Computed values

With PBE, we obtain for AlPtHf [Pnma, orthorhombic] an energy of formation of -1.0 eV/atom.
With PET-OMat-S (machine-learned potential), we obtain for fluorite CdF2 (fixed CaF2 cell) a lowest optical phonon at the zone centre (negative if imaginary) of 189.1 cm⁻¹.
Measurements on ZnGeN2 (Pna21) find a highest zone-centre phonon of 785.9 cm⁻¹ (single crystal, polarized micro-Raman). With PBEsol, we obtain for ZnGeN2 [R-3m, rhombohedral] (remark: without LO-TO splitting) a top optical phonon of 629 cm-1.
Calculations on NbOBr2 [C2] with an independent-particle absorption spectrum (r2SCAN, shifted to HSE06's gap) (remark: by direct transitions alone, 0.33 eV above the indirect gap) yield a photon energy at which absorption reaches 1 per μm of 2.06 eV.
With PBE, we obtain for Fe3MnB4 [Pm, monoclinic] a density of 6.85 g/cm³, an energy above competing phases of 1 meV/atom, a cohesive energy of 5.86 eV/atom and a states at Fermi level of 0.58 per eV per atom.
With r²SCAN, we obtain for TaSnLuO6 [P2_1/c, monoclinic] a density of 8.62 g/cm³, an energy above competing phases of 41 meV/atom and a cohesive energy of 6.55 eV/atom.
With r2SCAN's bands fitted to HSE06's (with spin-orbit coupling), we obtain for Bi2SeS2 [R-3m, rhombohedral] (temperature: 300, bands: hse06, carriers: electrons, doping: 19) a band gap of the bands used, in HSE06 with spin-orbit coupling of 0.68 eV.
With PBE+D3(BJ), we obtain for a nanosheet of NiTa2S5 [Cmcm, orthorhombic] (1-layer slab) a cleavage energy of 0.5 J/m2.
With PBEsol, we obtain for AlInPd2 [Fm-3m, cubic] (wavelength: 633, thickness: 10) a least plasma energy over polarisations of 8.05 eV, a ratio of the second-greatest to the greatest of the three principal plasma energies of 1, a width of the hyperbolic range of photon energy of 0.00 eV and a contrast of the reflectance between polarisations at 633 nm of 0 points.
Calculations on HAsO2 [Iba2] with r²SCAN yield a net moment of 0.0 μB/atom.
Calculations on Na4Cr3F12 [P42/n] with r2SCAN+U (remark: the magnetic order is undecided) yield a largest atomic moment of 3.10 μB, a magnetisation of 0.49 T and a lead of parallel spins over the best other order of 0.0 meV per magnetic atom.
Experimentally, TiCaO3 (Pnma) has a band gap of 3.6 eV (approximate). With HSE06, we obtain for perovskite TiCaO3 [Pnma, orthorhombic] a theoretical band gap of 3.9 eV.
Calculations on LaIr2Ge2 [I4/mmm] with r²SCAN yield a net moment of 0.0 μB/atom.
Calculations on TlSbF6 [R-3, rhombohedral] with r2SCAN+rVV10 yield a volume of 15 Å³/atom.
Calculations on Pt2Ca2Ge [Immm, orthorhombic] with PBE yield a theoretical band gap of 0.0 eV.
Calculations on CdNaP [Pnma, orthorhombic] with r²SCAN yield a hole mass in the heaviest direction of 1.12 mₑ, a holes' distance to the next band at their edge of 0.04 eV, an electrons' least distance to the next band, among the states near their edge of 0.42 eV, a holes' least distance to the next band, among the states near their edge of 0.00 eV, a distance from the electrons' edge to the other spin's of 0.00 eV and a distance from the holes' edge to the other spin's of 0.00 eV.
With PBEsol, we obtain for GaBiO3 [R3c, rhombohedral] a net moment of 0.0 μB/atom.
With r²SCAN, we obtain for Os3NbB2 [P6/mmm, hexagonal] an energy of formation of -0.2 eV/atom.
Calculations on LiNiRuO4 [Imma] with r2SCAN+U yield a density of 5.15 g/cm³ and a states at Fermi level of 0.075 per eV per atom.
Calculations on a nanosheet of CdI2-type SnSe2 (1-layer slab) with LDA yield a cleavage energy of 0.2 J/m2.
With PBEsol, we obtain for Al3Cu2 [P-3m1, trigonal] a volume of 14 Å³/atom.
With r²SCAN, we obtain for SrAu2Si2 [I4/mmm] an energy of formation of -0.5 eV/atom.
Calculations on KNa2Nb3O9 [P3c1] with r2SCAN+rVV10, an upper bound yield a depth of the polar well of 7.4 meV per atom and a barrier to reversing the polarisation of 7.4 meV per atom.
Calculations on V3BaNaO9 [P-6c2, hexagonal] with r2SCAN+rVV10 yield a net moment of 0.0 μB/atom.
With r2SCAN+rVV10, we obtain for SnHgNa [P6_3/mmc, hexagonal] a net moment of 0.0 μB/atom.
Calculations on a Si2CN4(100) slab [Aea2, orthorhombic] (5.5 Å thin film) with HSE06@PBE yield a theoretical smallest direct gap of 5.054 eV.
With r2SCAN+U+rVV10, we obtain for FeI3 [C2/m] a volume of 40 Å³/atom.
Calculations on GaBa2SbO6 [Fm-3m, cubic] with HSE06 yield a theoretical least direct gap of 2.14 eV.
With r²SCAN, we obtain for Mn2Li10O7 [I-4m2, tetragonal] a density of 2.83 g/cm³, an energy above competing phases of 17 meV/atom and a cohesive energy of 4.18 eV/atom.
Calculations on CdS2C2N2 [C2/m, monoclinic] with r²SCAN yield a density of 2.73 g/cm³, an energy above competing phases of 291 meV/atom and a cohesive energy of 4.49 eV/atom.
Calculations on NaIO2F2 [P2/c, monoclinic] with r2SCAN+rVV10 yield a theoretical band gap of 4.6 eV.
As measured, CuLaOS (P4/nmm) has a volume of 17.00 Å³/atom (diffraction). With r²SCAN, we obtain for CuLaOS [P4/nmm, tetragonal] a volume of 17 Å³/atom.